First-principles data

| Compound | Symmetry | Case | Functional | Remark | Result | experiment |
|---|---|---|---|---|---|---|
| Ge1 La2 Rh3 | R-3m, #166 | - | r²SCAN | - | elastic constant (C11) 200 GPa; elastic constant (C12) 67.0 GPa; elastic constant (C13) 97.0 GPa; elastic constant (C33) 251 GPa; elastic constant (C44) 14.2 GPa; elastic constant (C14) 0.7 GPa | - |
| Mg1 Pd5 | Cmmm, #65 | +2.4% biaxial strain parallel to (001) | PET-MAD-S 1.6 (machine-learned potential) | - | lowest optical phonon at the zone centre (negative if imaginary) 100.3 cm⁻¹ | - |
| Al1 Cl6 Cr1 | C2, #5 | - | r2SCAN+U | - | shear modulus 10 GPa; Young's modulus 25 GPa | - |
| In3GaAlN5 | R3m | +1.5% biaxial strain in the (10-10) plane | HSE | - | computed band gap 1.1 eV | - |
| Ga3 In1 Pt1 | P2_1/m, #11 | - | r²SCAN | - | absorption of a small sphere in water (400 to 700 nm) 9.3 μm²/μm³; absorption of a small sphere in water (700 to 1350 nm) 2.6 μm²/μm³ | - |
| Ga2AlAs3 | C222 | - | r²SCAN | - | lattice constant a 5.672 Å; lattice constant b 17.02 Å; lattice constant c 5.670 Å; density 4.748 g/cm³; mean distance to the nearest neighbour 2.455 Å | - |
| zinc-blende indium arsenide | - | magnesium substituting for indium | a hydrogen-like model (on r2SCAN+rVV10's band mass) | a hydrogen-like estimate | defect's deepest level, from the nearer band edge 0.02 eV; Mg's acceptor level above the valence-band top 0.02 eV | - |
| Bi2 Ca3 La3 Te4 | P-3m1, #164 | - | rev-vdW-DF2 | - | density 6.04 g/cm³; energy above competing phases 15 meV/atom; states at Fermi level 0.25 per eV per atom | - |
| Ag1 Cd1 Cu1 Si1 Te4 | I-4, #82 | - | HSE06+D3 | - | computed least direct gap 1.32 eV; density 6.04 g/cm³; energy above competing phases 10 meV/atom | - |
| Al4 As2 N1 P1 | P-4m2, #115 | - | r²SCAN | - | formation energy -0.7 eV per atom | - |
| Cu1 S4 Sc1 Sn1 | Imma, #74 | - | r²SCAN | - | formation energy -1.1 eV per atom | - |
| single-layer ZrS3 contacted by Ca2N | - | - | r2SCAN+rVV10 | the sheet didn't stay whole | unrelaxed work of separation 3.24 J/m²; spacing 2.33 Å; work function of the contact 3.62 eV; change of vacuum level on adding the sheet 1.44 eV | - |
| Au3 Lu1(100) slab | Pmmn, #59 | film 9.8 angstroms in thickness | BEEF-vdW | doubtful: it includes the strain energy of another functional's geometry | surface energy 0.9 J/m² | - |
| Ce5 Mg41 | I4/m, #87 | - | r²SCAN | - | electrons outside the atoms per formula unit 2.95 | - |
| Be1 Ge2 N4 Zn1 | I-4, #82 | small hole polaron | r²SCAN | no self-trapped carrier was found | trapping energy 0.00 eV | - |
| C2 Hf4 Se1 Te1 | P-6m2, #187 | - | r²SCAN | metallic, and in good metals electrons carry most of the heat | bulk over shear modulus 1.42; longitudinal sound speed 5.13 km/s; transverse sound speed 3.09 km/s; mean sound speed 3.42 km/s; Debye temperature 398 K; minimum lattice thermal conductivity 0.96 W/(m K) | - |
| Co4Si | I4/m | (110) surface, ending in half a plane of Si over Co | r²SCAN | - | moment within spheres of topmost atoms (Co) 1.94 μB | - |
| Rb3Sc3NpS8 | R-3m | - | r2SCAN+rVV10 | - | largest spin moment within a sphere 2.91 μB | - |
| HgMnTeO6 | P312 | - | r2SCAN+U | - | formation energy -1.3 eV per atom | - |
| CaIr4In2Ge4 | I-42m | - | r²SCAN | - | energy above hull 0.0 meV/atom; cohesive energy 5.16 eV/atom; density 10.58 g/cm³; formation energy with spin-orbit coupling -0.513 eV/atom | - |
| Mn2Co12P7 | P-6 | - | r²SCAN | - | bulk modulus 216 GPa | - |
| Cs1 S2 Tm1 | R-3m, #166 | thulium self-interstitial | r2SCAN+rVV10 with HSE06 band edges | - | unpaired electrons outside 4f shells (charge +3) 0.00; unpaired electrons outside 4f shells (charge +2) 1; unpaired electrons outside 4f shells (charge 0) 1 | - |
| S1 Se1 W1 | P-6m2, #187 | +0.5% biaxial strain parallel to (0001) | GFN1-xTB (tight binding) | doubtful: it relaxed to a cell whose proportions differ from the given one's by over 8% | computed band gap 1.2 eV | S1 Se1 W1 (P3m1): optical gap 1.89 eV (film, 1 layer, 4 K, reflectance contrast and photoluminescence) |
| F4 K1 Li1 Pb1 | P2_1/m, #11 | - | r²SCAN | - | volume 16 Å³ per atom | - |
| Ag3 Ca4 In1 | Pmm2, #25 | - | r²SCAN | - | interband ε2 (3 eV) 3.4; interband ε2 (5 eV) 3.6 | - |
| Gd2H2IBr3 | P3m1 | - | r2SCAN+rVV10 | - | distance to the next valence band of its spin 0.00 eV | - |
| Br6 Ca1 Rb1 Y1 | P-31c, #163 | - | r2SCAN+rVV10 shifted to the HSE06 gap | - | refractive index at long wavelengths 1.72; electronic permittivity 2.95; refractive index at 589 nm 1.75; birefringence at long wavelengths 0.008; birefringence at 589 nm 0.008; Abbe number 33 | - |
| S1 Se1 Zn2 | I-42d, #122 | phosphorus substituting for sulfur | r2SCAN, against HSE06's band edges | - | defect's donor level, below the conduction-band bottom 2.72 eV; defect's acceptor level, above the valence-band top 0.72 eV; defect's deepest level, from the nearer band edge 0.72 eV | - |
| Na3 Pa1 Pu3 Se8 | R-3m, #166 | - | HSE | - | computed least direct gap 1.73 eV | - |
| cubic V3Si (110)/bcc Ta (110) stack | - | - | r2SCAN+rVV10 | - | work of separation 5.17 J/m²; shortest distance across 2.56 Å; contact potential -1.08 eV | - |
| WGe2 (tungsten digermanide) | I4/mmm, #139 | +1.2% biaxial strain parallel to (110) | MACE-MPA-0 (machine-learned potential) | - | energy relative to the unstrained cell 5.606 meV/atom; mean in-plane stress, positive in tension 4.642 GPa | - |
| Mn5 Rh1 | Cmmm, #65 | - | r2SCAN+SOC | - | orbital moments (spins along a, Rh) 0.015 μB | - |